Computed values

Gd₅Ru₂O₁₂ (space group C2/m, monoclinic), Ru 3d core level, reference: ruthenium, in space group 194 | DFT (r2SCAN) | initial-state contribution to the binding energy shift: 0.92 eV
Gd₂CuO₄ (space group I4/mmm, tetragonal), Cu 2p core level, reference: copper, in space group 225 | DFT (r2SCAN) (remark: Divalent Cu's line probably comes out about 1.5 eV too low, so even the shift's sign may be wrong) | initial-state contribution to the binding energy shift: 0.00 eV